DFT results

Calculations on Co3Mg2Si (space group R-3m) with DFT (r2SCAN) yield a magnetization M of 0.00 μB per atom. Calculations on Cs3Sc8Th3Se16 (space group R-3m) with DFT (PBEsol) yield a magnetization M of 0.00 μB per atom. Calculations on Ac2LiNpS5 (space group Cmc21) with DFT (r2SCAN) yield a magnetization M of 0.00 μB per atom. Calculations on CaI6Sc2 (space group P-1) with r2SCAN+rVV10 yield a magnetization M of 0.00 μB per atom. With r2SCAN+rVV10, we obtain for Cs3Te6U2Y (space group C2/m) a magnetization M of 0.50 μB per atom. With DFT (r2SCAN), we obtain for Cs2F6FeRb (space group I4/m) (spins antiparallel between neighbouring (001) planes) a magnetization M of 0.00 μB per atom. With PBEsol+SOC, we obtain for IrNi (space group Pm-3m) (in the IrAl lattice) a magnetization M of 0.00 μB per atom. With DFT (r2SCAN), we obtain for AlH6LiMg (space group R3) a magnetization M of 0.00 μB per atom. Calculations on InPd2Ti (space group Fm-3m) with PBE+D3 yield a magnetization M of 0.00 μB per atom. Calculations on CrO14P4V (space group P1) with r2SCAN+U yield a magnetization M of 0.15 μB per atom. With vdW-DF-cx, we obtain for Bi2MgTe4 (space group R-3m) a magnetization M of 0.00 μB per atom. With r2SCANh, we obtain for Mg8Hg3BeS12 (space group P1) a magnetization M of 0.00 μB per atom. With DFT (PBEsol), we obtain for CoFeSiTi (space group I-4m2) a magnetization M of 0.25 μB per atom. When CoFeSiTi (F-43m) is measured, the saturation moment per atom is 0.3108 μB (magnetometry). Calculations on AlCoMnRh (space group P42/mmc) with hybrid DFT (HSE06) yield a magnetization M of 1.29 μB per atom. Calculations on Ag2CuNi9 (space group C2/m) with DFT (LDA) yield a magnetization M of 0.42 μB per atom. Calculations on Fe2O9RuSr3 (space group P4/mmm) with hybrid DFT (HSE06) yield a magnetization M of 0.76 μB per atom. Calculations on TlMnIO6 (space group P312) with DFT (r2SCAN) yield a magnetization M of 0.00 μB per atom. With DFT (r2SCAN), we obtain for Cu5Fe (space group Amm2) a magnetization M of 0.00 μB per atom. With r2SCAN+U, we obtain for gillespite-type BaCrO10Si4 a magnetization M of 0.00 μB per atom. With DFT (r2SCAN), we obtain for Ti4VS8 (space group R-3m) a magnetization M of 0.08 μB per atom. Calculations on η-carbide-type Cu2OTi4 with DFT (r2SCAN) (remark: the magnetic order is undecided) yield a magnetization M of 0.32 μB per atom. Calculations on O5Ta2 (space group C2) with r2SCAN+rVV10 yield a magnetization M of 0.00 μB per atom. With r2SCAN+U, we obtain for SrUMoO6 (space group C2/c) a magnetization M of 0.00 μB per atom. With r2SCAN+U, we obtain for CrNaO6Pu (space group C2/c) a magnetization M of 0.33 μB per atom.